DFT results

Formula & Space group & Case & Functional & Remark & Result & lab value \\
\hline
MgCd2Te3 & Imm2 & temperature: 300 & r2SCAN+rVV10 & - & κL along the highest-κ direction at 300 K (r2SCAN, BTE) 4.61 W/(m K); isotope-pure κph at T = 300 K, averaged over directions (BTE, r2SCAN) 4.38 W/(m K); four-phonon contribution to the total scattering rate of heat-carrying phonons at 300 K (BTE, r2SCAN) 26.7 %; phonon mean free path at 50% cumulative lattice thermal conductivity at 300 K (BTE, r2SCAN) 157.4 nm; r2SCAN-BTE κl ∥ a at 300 K 4.03 W/(m K); b-axis κl at T = 300 K obtained by solving the BTE with the r²SCAN functional 4.61 W/(m K) & - \\
LaMo2Si2C & P4/mmm & +1.6% uniaxial strain along [110] & r2SCAN & - & electronic DOS in a window of about ±0.2 eV centered on the Fermi energy 0.434 states/eV per atom; E(ε) − E(0) 3.281 meV per atom; uniaxial normal stress (compression negative) 3.982 GPa & - \\
BaSr2As2S6 & Cc & no spin & optB86b-vdW & - & volume 26 A^3/atom & - \\
ZrS2 (zirconium disulfide) & P63mc & zirconium vacancy (V_Zr) & r2SCAN+rVV10 with HSE06 band edges & - & PL band width W(300 K) for electron capture by the -1 state 0.32 eV & - \\
CaF8Mg2Zn & Cmmm & p-type conduction & r2SCAN with spin–orbit coupling & - & thermoelectric power at 300 K and a carrier density of 1e+18 cm⁻³ 810 μV K⁻¹; thermoelectric power at 300 K and a carrier density of 1e+19 cm⁻³ 611 μV K⁻¹; thermoelectric power at 300 K and a carrier density of 1e+20 cm⁻³ 413 μV K⁻¹; thermoelectric power at 300 K and a carrier density of 1e+21 cm⁻³ 214 μV K⁻¹ & - \\
orthorhombic molybdenum monoboride & - & +3.6% (100) biaxial strain, out-of-plane dimension fixed & HSEsol & - & min. optical phonon freq. at Γ (imag. as negative) 177.4 cm^-1 & - \\
CaF6GaLi & P312 & neutral fluorine vacancy (V_F), cell size N_atoms = 27 & HSE06 & - & mean outward relaxation of the nearest neighbours around the defect 0.064 Å; maximum host-atom displacement Δr_max 0.253 Å & - \\
FeH4Rb & C2/m & - & r2SCAN shifted to the HSE06 gap & - & calculated blueshift of the absorption onset from the bandgap 0.01 eV; E_onset (direct absorption, α = 10/μm) 1.17 eV; limiting efficiency of a 0.5-micrometre-thick solar cell based on the direct absorption spectrum 27.7 % & - \\
Ge2In3La3Mn & P-62m & - & r2SCAN & - & N(EF) 0.35 per eV per atom & - \\
TaNb4Au & P2/m & - & r2SCAN & - & Im ε_inter at ħω = 0.5 eV 100; Im ε_inter at ħω = 0.75 eV 82; Im ε_inter at ħω = 1 eV 59; Im ε_inter at ħω = 1.25 eV 46; Im ε_inter at ħω = 1.5 eV 35; Im ε_inter at ħω = 2 eV 26 & - \\
double perovskite cesium sodium iron chloride & - & - & r2SCAN+U+rVV10 & without LO-TO splitting & highest optical phonon frequency at Γ 297 cm^-1 & highest zone-centre phonon 299.7 cm⁻¹ (single crystal, 110 K, polarised Raman scattering) \\
Hf3NbIn2 & Cmmm & - & r2SCAN & - & shear elastic modulus 51.6 GPa; Young's modulus E 135 GPa; negative ratio of transverse to axial strain 0.31; calculated density 11.4 g cm⁻³; incompressibility K 119 GPa; Ranganathan–Ostoja-Starzewski anisotropy index 1.3 & - \\
Pd12Pt3In & P4/mmm & - & r2SCAN & - & N(EF) 1.37 per eV per atom & - \\
Sc5Si2Te & I4/mcm & - & r2SCAN & - & density of states at the Fermi level with spin-orbit coupling 0.75 per eV per atom & - \\
Ba2GaO6Sb & Fm-3m & - & r2SCAN & - & calculated density 7.13 g cm⁻³; decomposition energy ΔEd (compound minus competing phases) -7 meV per atom; cohesive energy of the solid 5.07 eV atom⁻¹ & - \\
K2CdO2 & Pbcn & K vacancy & HSE06 & further charges may be stable & ε(0/−) − Ev 0.61 eV; Ec − ε(0/−) 2.12 eV & - \\
CaCl6NaV & P-31c & - & r2SCAN+U+rVV10 shifted to the HSE06 gap & - & refractive index extrapolated to infinite wavelength 1.75; high-frequency dielectric constant ε∞ 3.07; RI at 589 nm 1.79; birefringence in the long-wavelength limit 0.017; double refraction for 589 nm light 0.015; Abbe number (νd) 25 & - \\
Br2IIn3 & I4/mmm & - & r2SCAN+rVV10 & - & n(In 5s) per atom summed over filled states 1.9; band center ε_5s − E_VBM of occupied In states -3.62 eV; n(In 5p) per atom summed over filled states 0.9; n(I 5p) per atom summed over filled states 5.1; band center ε_5p − E_VBM of occupied I states -3.29 eV; n(Br 4p) per atom summed over filled states 5.3 & - \\
K2S2SeTi & Cmcm & - & r2SCAN+rVV10 & - & n(K 3p) per atom summed over filled states 6.0; band center ε_3p − E_VBM of occupied K states -13.49 eV; n(Ti 3d) per atom summed over filled states 2.7; band center ε_3d − E_VBM of occupied Ti states -2.38 eV; n(Se 4p) per atom summed over filled states 4.9; band center ε_4p − E_VBM of occupied Se states -1.46 eV & - \\
AlMg30O32V & P4/mmm & - & r2SCAN+U & - & volume 9 A^3/atom & - \\
LaPdSb & P63/mmc & - & r2SCAN with spin–orbit coupling & The undoped crystal's own electrons and holes change the coefficient by 10 μV/K or more up to 10²⁰ per cm³ at 300 K, up to 10²⁰ at 600 K and up to 10²⁰ at 900 K, and the second set's often at heavier doping and lower temperature too. Those values, of which some even have their sign reversed, hang on the overlap, and on giving electrons and holes the same relaxation time & σ/τ (undoped, 300 K) 24 ×10¹⁸ per Ω m s; σ/τ (undoped, 600 K) 33 ×10¹⁸ per Ω m s; σ/τ (undoped, 900 K) 42 ×10¹⁸ per Ω m s & - \\
FeSiY & P4/nmm & - & r2SCAN & - & one-dimensional r.m.s. amplitude of vibration of yttrium atoms at 0 K 0.038 Å; one-dimensional r.m.s. amplitude of vibration of iron atoms at 0 K 0.044 Å; one-dimensional r.m.s. amplitude of vibration of silicon atoms at 0 K 0.050 Å & - \\
CuIn3Ni2 & P-3m1 & - & r2SCAN & - & calculated density 9.364 g cm⁻³; mean NN distance 2.707 Å; unit cell dimension a 4.446 Å; length of lattice vector c 5.443 Å; mean radius of the first coordination shell around the indium site 2.866 Å & - \\
HoNaNiO6W & P21 & at T = 300 K & r2SCAN+U & - & median MFP of heat-carrying phonons 58 nm; median group velocity vg of the heat carriers 2.8 km/s; κ-weighted median phonon relaxation time 17 ps & - \\
F8In2Ta & P-1 & - & r2SCAN+rVV10 & - & Re(ε) at 633 nm 2.3; dielectric loss factor ε″ at 633 nm wavelength 0.43 & - \\
CaSbSr & I4/mmm & - & HSE06 & - & calculated smallest valence-to-conduction band separation at the same k-point 0.74 eV; calculated electronic band gap Eg with SOC included 0.59 eV & - \\
Sb2ScY & R-3m & - & r2SCAN+rVV10 & - & elastic modulus c11 121 GPa; elastic modulus c12 36.0 GPa; elastic modulus c13 49.8 GPa; elastic modulus c33 107 GPa; elastic modulus c44 55.9 GPa; elastic modulus c14 19.9 GPa & - \\
K3LiO7P2 & C2221 & - & r2SCAN & - & refractive index for light polarized along the a axis 1.530; refractive index for light polarized along the b axis 1.519; refractive index for light polarized along the c axis 1.530 & - \\
IrPd4In5 & P4/mmm & - & r2SCAN & - & bulk modulus B0 145 GPa & - \\
4H-tin disulfide & - & europium-for-tin substitution (Eu_Sn) & r2SCAN+rVV10 with HSE06 band edges & - & zero-phonon transition energy for electron capture by the q = 0 defect 1.28 eV; reorganization energy for electron capture by the q = 0 defect 0.20 eV; Eem (radiative e⁻ capture, initial charge 0) 1.07 eV; PL band width W(300 K) for electron capture by the 0 state 0.24 eV & - \\
AgGaMg2S4 & I-42m & manganese-for-magnesium substitution (Mn_Mg) & r2SCAN with HSE06 band edges & - & zero-phonon transition energy for electron capture by the q = +1 defect 2.80 eV; reorganization energy for electron capture by the q = +1 defect 0.24 eV; mean phonon energy of the q → q − 1 electron-capture transition with q = +1 37 meV; Eem (radiative e⁻ capture, initial charge +1) 2.56 eV & - \\
Ca2CuZn4Ge3 & P-4m2 & - & LDA & - & electronic DOS in a window of about ±0.4 eV centered on the Fermi energy 0.271 states/eV per atom & - \\